{"compound": "ZrTi2Ni4As4", "space_group": "Pm", "method": "DFT (r2SCAN)", "C46 [GPa]": 2.5}
{"compound": "Os5Al3", "space_group": "P4/mmm", "system": "(104) surface", "method": "DFT (r2SCAN)", "vacuum work function [eV]": 4.99}
{"compound": "Pu3ScTl4S8", "space_group": "R-3m", "method": "r2SCAN+rVV10", "electron density-of-states effective mass [m0]": 20, "effective conduction band density of states (300 K) [per cm³]": 2.3e+21, "energy separation to the next conduction band of the same spin [eV]": 0.00, "hole effective mass m_h* [m0]": 35, "hole DOS mass m_dh [m0]": 15, "VB effective density of states at 300 K [per cm³]": 1.4e+21}
{"compound": "Mg3Pd7P2", "space_group": "Cmmm", "method": "DFT (r2SCAN)", "ΔE_f [eV/atom]": -0.59}
{"compound": "Ce2SrK3S6", "space_group": "C2/m", "method": "r2SCAN+rVV10", "maximum local spin magnetic moment μ_spin within a sphere [μ_B]": 0.56}
{"compound": "Al2Bi2BaO7", "space_group": "R32", "method": "DFT (r2SCAN)", "ΔE_f [eV/atom]": -2.43}
{"compound": "RhHf", "space_group": "Immm", "method": "DFT (r2SCAN)", "volume per atom [Å³/atom]": 17.6, "lab value": "RhHf (Pm-3m): volume 16.80 Å³/atom (diffraction)"}
{"compound": "Ni2PdPt", "space_group": "Pmmm", "method": "DFT (r2SCAN)", "magnetization M [μ_B/atom]": 0.62}
{"compound": "Ga3FrI8", "space_group": "C2/m", "method": "r2SCAN+rVV10", "ΔE_f [eV/atom]": -0.70}
{"compound": "ZnBaGe", "space_group": "P6_3/mmc", "system": "under biaxial strain of +2.4% in the (0001) plane", "method": "hybrid DFT (HSE06)", "remark": "without LO-TO splitting", "highest-frequency Γ mode without LO–TO splitting [1/cm]": 172}
{"compound": "Pt2VS6", "space_group": "P-3m1", "method": "rev-vdW-DF2", "ΔE_f [eV/atom]": -0.62}
{"compound": "Bi3AsTe6", "space_group": "R3m", "method": "r2SCAN + SOC", "remark": "The undoped crystal's own electrons and holes change the coefficient by 10 μV/K or more up to 10¹⁹ per cm³ at 300 K, up to 10²⁰ at 600 K and up to 10²⁰ at 900 K, and the second set's often at heavier doping and lower temperature too. Those values, of which some even have their sign reversed, hang on the gap, and on giving electrons and holes the same relaxation time. r2SCAN usually makes a gap too narrow. HSE06 gives these bands a gap of 0.07 eV", "thermopower of the undoped material at 300 K assuming DOS-proportional scattering [μV/K]": -85, "thermopower of the undoped material at 600 K assuming DOS-proportional scattering [μV/K]": -73, "thermopower of the undoped material at 900 K assuming DOS-proportional scattering [μV/K]": -74}
{"compound": "Dy4Co3Ga16", "space_group": "P4/mmm", "method": "DFT (r2SCAN)", "C_abs/V of a small sphere in water (400–700 nm) [μm²/μm³]": 9.5, "C_abs/V of a small sphere in water (700–1350 nm) [μm²/μm³]": 3.3}
{"compound": "PtSi3P2", "space_group": "P1", "method": "DFT (r2SCAN)", "m_e* [m0]": 0.26}
{"compound": "Ti6SiSb2", "space_group": "P-62m", "method": "DFT (r2SCAN)", "C11 [GPa]": 220, "C12 [GPa]": 104, "C13 [GPa]": 77.9, "C33 [GPa]": 193, "C44 [GPa]": 72.9}
{"compound": "inverse perovskite InLa3N", "method": "r2SCAN+rVV10", "N(E_F) [per eV per atom]": 0.44}
{"compound": "RhCrZnO4", "space_group": "Imma", "method": "r2SCAN+U", "absolute value of eQV_zz/h at the chromium nucleus [MHz]": 2.86, "highest NQR transition frequency for Cr [MHz]": 1.44, "principal EFG component V_zz at the Rh site [×10²¹ V/m²]": -0.98, "η of the EFG at Rh": 0.69}
{"compound": "Sn5CaSe6", "space_group": "C2/m", "method": "r2SCAN+rVV10", "volume per atom [Å³/atom]": 26.9}
{"compound": "Fe2Mg3La4", "space_group": "P2/m", "method": "DFT (r2SCAN)", "average net Bader charge per La atom [e]": 0.83, "average net Bader charge per Mg atom [e]": -0.13, "average net Bader charge per Fe atom [e]": -1.48}
{"compound": "AuPd3La2As4", "space_group": "P-4m2", "method": "DFT (r2SCAN)", "ε_2^inter(3 eV)": 12, "ε_2^inter(5 eV)": 7.5}
{"compound": "SnGe3C6", "space_group": "R3m", "method": "AM05", "mean density of states in a window of roughly ±0.2 eV centred on E_F [states/eV per atom]": 0.167}
{"compound": "TiCr2Na3Te6", "space_group": "C2/m", "method": "r2SCAN+rVV10", "hole band mass in a direction inclined at 12° to [100] [m0]": 0.43, "effective hole mass parallel to b [m0]": 1.9, "hole effective mass at 12° from the normal to the ab plane [m0]": 3.0}
{"compound": "CdGeP2O8", "space_group": "C2/m", "method": "r2SCAN + SOC", "valence-band spin splitting [meV]": 0.00, "valence-band spin-splitting constant [eV Å]": 0.00, "CB spin splitting [meV]": 0.00, "conduction-band spin-splitting coefficient α [eV Å]": 0.00}
{"compound": "I-4 Zr3Te(100) on F-43m BeSe(100)", "method": "r2SCAN+rVV10", "smallest cross-interface atomic separation [angstrom]": 2.52, "interface dipole [eV]": -1.07}